DFT results

Formula & Space group & Case & experiment & Functional & Remark & Result \\
\hline
Sc$_{6}$AuSb$_{2}$ & #189 & - & - & r²SCAN & - & magnetisation 0.30 T; spin polarisation at Fermi level 40 % \\
Y$_{4}$C$_{2}$O & #74 & - & - & r²SCAN & metallic, and in good metals electrons carry most of the heat & bulk over shear modulus 1.50; longitudinal sound speed 6.11 km/s; transverse sound speed 3.63 km/s; mean sound speed 4.02 km/s; Debye temperature 454 K; minimum lattice thermal conductivity 1.1 W/(m K) \\
Mn$_{3}$As & #11 & - & - & PBEsol & doubtful: it relaxed to a cell whose proportions differ from the given one's by over 8% & density of states within about 0.4 eV of the Fermi level 0.736 states/eV per atom; largest spin moment on one atom 2.907 μB \\
KSbCl$_{6}$ & #15 & - & - & r2SCAN+rVV10 & - & electron density of states mass 1.1 m_e; effective density of conduction states at 300 K 3e+19 per cm³; distance to the next conduction band 0.33 eV; hole mass 12 m_e; hole density of states mass 14 m_e; effective density of valence states at 300 K 1.3e+21 per cm³ \\
caesium silver bismuth chloride double perovskite & #225 & -2.25% biaxial strain in the (001) plane, other dimensions held & unstrained Cs2AgBiCl6 (double perovskite, Fm-3m): band gap 2.77 eV & HSE06 & - & calculated band gap 2.8 eV \\
TaNb$_{2}$Co$_{6}$Ga$_{3}$ & #71 & - & - & r²SCAN & - & volume 13 Å³ per atom \\
amorphous O-Ga (40 at.% Ga, balance O) & - & copper interstitial defect (Cu$_{\mathrm{i}}$) & - & HSE06 & this method missed its lab check; a learned potential made the glass & standard deviation over sites of the vertical level above valence band (charge +2 to +1) 0.37 eV; standard deviation over sites of the vertical level above valence band (charge +1 to +2) 0.31 eV; standard deviation over sites of the vertical level above valence band (charge -1 to 0) 0.55 eV \\
Na$_{3}$DyBr$_{6}$ & #146 & - & - & r2SCAN+rVV10 & - & volume 30 Å³ per atom \\
ScRh$_{3}$(111) on La$_{2}$Pd$_{2}$O$_{5}$(110) & - & - & - & r2SCAN+rVV10 & this method failed a lab check: work of separation & work of separation 2.06 J/m² \\
KNa$_{2}$BiBr$_{6}$ & #146 & +1.6% biaxial strain in the (0001) plane, other dimensions held & - & HISS & without LO-TO splitting & highest zone-center phonon 164 cm⁻¹ \\
B$_{2}$AsN & #115 & - & - & PBEsol & - & volume 9 Å³ per atom \\
half-Heusler TaFeSb & F-43m & - & thermal conductivity 8.8 W/(m K) (polycrystal, 295 K, laser flash) & r²SCAN & - & lattice thermal conductivity along a at 300 K by the Boltzmann equation in r2SCAN 31.01 W/(m K); lattice thermal conductivity along b at 300 K by the Boltzmann equation in r2SCAN 31.01 W/(m K); lattice thermal conductivity along c at 300 K by the Boltzmann equation in r2SCAN 31.01 W/(m K); free path beyond which half of the heat is carried at 300 K by the Boltzmann equation in r2SCAN 64.8 nm; mean lattice thermal conductivity with one isotope of each element at 300 K by the Boltzmann equation in r2SCAN 31.29 W/(m K); share of the heat-carrying phonons' scattering that is by four-phonon collisions at 300 K by the Boltzmann equation in r2SCAN 3.2 % \\
Mn(dca)2 & #58 & - & - & r²SCAN & - & density 1.82 g/cm³ \\
LiNO2·H2O & P21/c & - & - & r2SCAN+rVV10 & - & bulk over shear modulus 2.43; longitudinal sound speed 4.61 km/s; transverse sound speed 2.37 km/s; mean sound speed 2.66 km/s; Debye temperature 370 K; minimum lattice thermal conductivity 1.1 W/(m K) \\
HoS(100)/Sr$_{2}$TiO$_{4}$(001) & - & - & - & r2SCAN+rVV10 with HSE06 band edges & this method failed a lab check: a barrier's change between two metals on one substrate; 4f levels left out & electron barrier -0.13 eV; hole barrier 3.66 eV \\
Ca2Ag2In & C2/c & - & - & r²SCAN & - & mean Bader charge (Ca) 1.37 e; mean Bader charge (Ag) -0.96 e; mean Bader charge (In) -0.82 e \\
chalcopyrite MgGeSb$_{2}$ & - & mobile holes (h⁺) & - & HSE06+SOC & - & highest power factor over relaxation time (with a coefficient of at least 100 microvolt per K, 300 K) 3.9 ×10¹⁰ W/(m K² s) \\
NaLi$_{2}$CuH$_{4}$ & #121 & - & - & r²SCAN & - & energy above hull 27 meV/atom; cohesive energy 2.47 eV/atom; density 2.19 g/cm³ \\
LaNiSb2 & P4/nmm & - & - & r²SCAN & - & mean interband ε2 from 800 to 2500 nm 31 \\
Ba$_{2}$Sb$_{3}$ & #71 & - & - & r2SCAN+rVV10 & - & permittivity at 633 nm (ε1) 2.9; permittivity at 633 nm (ε2) 12 \\
MnAu4Ga & P-1 & - & - & r²SCAN & - & sizes of spin moments (with spin-orbit coupling, Mn) 4.21 μB \\
Ti4SnC2As & P-6m2 & - & - & r²SCAN & - & electrons per atom (filled shells, Ti 3d) 2.9; band centre from the Fermi level (filled shells, Ti 3d) -2.55 eV; electrons per atom (filled shells, Sn 5s) 1.5; band centre from the Fermi level (filled shells, Sn 5s) -7.72 eV; electrons per atom (filled shells, Sn 5p) 2.9; electrons per atom (filled shells, C 2p) 3.4 \\
Ti2Ni2GaSb & I-42d & - & - & HSE06 & - & calculated band gap 0.7 eV \\
Tl$_{2}$AgI$_{3}$ & #148 & - & - & r2SCAN+rVV10 & - & band centre from the valence band top (filled shells, I 5p) -1.62 eV \\
Ca$_{2}$Pt$_{2}$Ag(112) surface & #71 & - & - & RPA, on RPBE's structures & - & adsorption energy of H in the RPA -0.58 eV \\
C$_{2}$N$_{2}$S$_{3}$ & #62 & at 8 GPa & C2N2S3 (Pnma) at ambient pressure: volume 20.20 Å³/atom (diffraction) & rVV10 & - & volume 15 Å³ per atom \\
C2H6N2O2 & P21/c & - & - & r2SCAN+rVV10 & - & nearest neighbours (H–O) 0.99 Å; nearest neighbours (H–N) 1.01 Å; nearest neighbours (C–H) 1.09 Å; nearest neighbours (C–O) 1.26 Å \\
Sr$_{8}$As$_{3}$PBr$_{4}$ & #166 & - & - & r2SCAN+rVV10 & - & field gradient Vzz (As) 4.24 ×10²¹ V/m²; field gradient's asymmetry (As) 0.15; quadrupole coupling size (As) 31.9 MHz; highest NQR line (As) 16.0 MHz; field gradient Vzz (P) 1.79 ×10²¹ V/m²; field gradient's asymmetry (P) 0.00 \\
Cr$_{3}$B$_{4}$ & #71 & - & a = 2.949, b = 2.992 Å (powder, X-ray diffraction, on the paper's own axes) & r2SCAN+D3 & - & lattice constant a 2.916 Å; lattice constant b 2.969 Å; lattice constant c 12.835 Å \\
Rh$_{2}$IrPt & #166 & - & - & r²SCAN & - & unscreened plasma energy of free electrons 8.17 eV; least unscreened plasma energy over polarisations 7.18 eV; plasmonic quality −ε1/ε2 at 633 nm 1.0; sunlight absorbed by an opaque piece 17 %; daylight through a 10 nm film 11 %; width of hyperbolic range 0.00 eV \\
CaAl$_{2}$Se$_{4}$ & #121 & - & - & PET-OMAD-S (machine-learned potential) & - & volume 28 Å³ per atom \\
Ba2Ga3Al5 & Ibam & - & - & r²SCAN & - & absorption of a small sphere in water (400 to 700 nm) 10 μm²/μm³; absorption of a small sphere in water (700 to 1350 nm) 4.4 μm²/μm³ \\